compound	conventional cell volume (measured)
CeZn (Pm-3m, Z = 1, diffraction)	50.53 Å³, or 25.26 Å³ per atom
Ag2HgI4 (P-42m, Z = 1, diffraction)	254.8 Å³, or 36.41 Å³ per atom
Ti5Si3 (hexagonal, P63/mcm, Z = 2)	245.7 Å³, or 15.36 Å³ per atom
ZnTeH5CN (Pbca, Z = 8, 293 K, diffraction)	943.1 Å³, or 13.10 Å³ per atom
Pd3Pb (Pm-3m, Z = 1, single crystal, powder X-ray diffraction)	65.73 Å³, or 16.43 Å³ per atom
Cs (bcc, Im-3m, 2 atoms per cell, 298 K)	231.5 Å³, or 115.74 Å³ per atom
Ag2S (high-argentite (I), cubic, Fm-3m, 12 atoms per cell, 873 K, X-ray diffraction)	246.4 Å³, or 20.53 Å³ per atom
Ce2Si7Rh15 (Pm-3m, 48 atoms per cell, 293 K, diffraction)	685.7 Å³, or 14.28 Å³ per atom
TlS (I4/mcm, Z = 8, powder X-ray diffraction at room temperature)	412 Å³, or 25.75 Å³ per atom
Ba3V2O8 (R-3m, hexagonal axes, 39 atoms per cell, diffraction)	616 Å³, or 15.79 Å³ per atom
N2 (β, A3, P63/mmc, 4 atoms per cell, 40 K)	93.57 Å³, or 23.39 Å³ per atom
Cs3NaPb4 (Cmcm, 32 atoms per cell, diffraction)	1391 Å³, or 43.46 Å³ per atom
Zn4B6O13 (I-43m, Z = 2, 120 K, diffraction)	417.3 Å³, or 9.07 Å³ per atom
C7H11Cl3O (P-1, Z = 2, 180 K, diffraction)	506.4 Å³, or 11.51 Å³ per atom
C7H5KO5S (P-1, 38 atoms per cell, 293 K, diffraction)	438.5 Å³, or 11.54 Å³ per atom
NdB6 (CaB6 type, Pm-3m, Z = 1, single crystal, X-ray diffraction)	70.24 Å³, or 10.03 Å³ per atom
NdEuCuS3 (Pnma, 24 atoms per cell, X-ray powder diffraction)	512.6 Å³, or 21.36 Å³ per atom
Pb2F2O (P42/nmc, 20 atoms per cell, single crystal, X-ray diffraction)	380.5 Å³, or 19.03 Å³ per atom
Au2Yb (CaC2 type, I4/mmm, 6 atoms per cell)	117 Å³, or 19.49 Å³ per atom
PbS (NaCl type, Fm-3m, 8 atoms per cell, 298 K)	207.5 Å³, or 25.93 Å³ per atom
Cu12Sb4S13 (tetrahedrite, I-43m, 58 atoms per cell)	1100 Å³, or 18.97 Å³ per atom
YNi4Au (MgSnCu4 type, F-43m, 24 atoms per cell, X-ray powder diffraction)	351.7 Å³, or 14.66 Å³ per atom
EuAuAs (P63/mmc, 6 atoms per cell)	141.8 Å³, or 23.63 Å³ per atom
KScS2 (R-3m, hexagonal axes, 12 atoms per cell, 292 K, diffraction)	273.1 Å³, or 22.76 Å³ per atom